According to MEAM (force field), L10 VPt (uniaxially strained by -1% along [001]) has a min. optical phonon freq. at Γ (imag. as negative) of 284.5 1/cm.

At the rVV10 level, H3SBr (R3m) (+3% uniaxial strain along [1-100]) shows a min. optical phonon freq. at Γ (imag. as negative) of 112.1 1/cm.

According to PBEsol, Cd3ZnS3Te (P3m1) (+3% biaxial strain in the (0001) plane, other dimensions held) has a min. optical phonon freq. at Γ (imag. as negative) of 27.92 1/cm.

According to PBEsol, chalcostibite CuSbS2 (Pnma) (-1% uniaxial strain along [001]) has a min. optical phonon freq. at Γ (imag. as negative) of 30.24 1/cm, a lattice thermal conductivity at room temperature, averaged over x, y and z of 3.343 W/m·K and a mean κ_lat of the monoisotopic crystal at room temperature of 3.356 W/m·K. When unstrained CuSbS2 (Pnma) is measured, the thermal conductivity is 1.5 W/(m K) (300 K).

At the LDA level, gamma-InSe (shear strain of +3.38% between the [1-100] and [11-20] directions) shows a min. optical phonon freq. at Γ (imag. as negative) of 38.97 1/cm.

According to SevenNet-0 (machine-learned potential), SnGe3C2 (#8) (P = 8 GPa) (remark: doubtful: it relaxed to a cell whose proportions differ from the given one's by over 8%) has a min. optical phonon freq. at Γ (imag. as negative) of 63.84 1/cm.

At the HSE06 level, C15 TiCo2 (Fd-3m) (+3.6% shear strain between [001] and [110]) shows a min. optical phonon freq. at Γ (imag. as negative) of -94.56 1/cm.

At the r2SCAN level, Cs2AgCl7 (#139) (uniaxially strained by +2.4% along [001]) shows a min. optical phonon freq. at Γ (imag. as negative) of 35.78 1/cm.

At the PBEsol level, Cs4AuHCl2 (#10) shows a min. optical phonon freq. at Γ (imag. as negative) of 23.87 1/cm, a direction-averaged optical dielectric constant of 2.980 and a static refractive index n(0) averaged over directions of 1.726.

According to r2SCAN+D3(BJ)-ATM, B3 AlP (uniaxially strained by +3.6% along [111], zero transverse strain) has a min. optical phonon freq. at Γ (imag. as negative) of 416.2 1/cm, a direction-averaged optical dielectric constant of 7.380, a static refractive index n(0) averaged over directions of 2.717 and a Δn (ne − no) of 0.043. Measurements on unstrained AlP (F-43m) find an electronic permittivity of 7.54 and a refractive index of 2.95 (at the band-gap energy).

According to r2SCAN, SrAs (#71) has a min. optical phonon freq. at Γ (imag. as negative) of 81.17 1/cm.

At the PET-OMat-S+D3(BJ) (machine-learned potential) level, Sb2Ga3As5 (#44) shows a min. optical phonon freq. at Γ (imag. as negative) of 29.13 1/cm.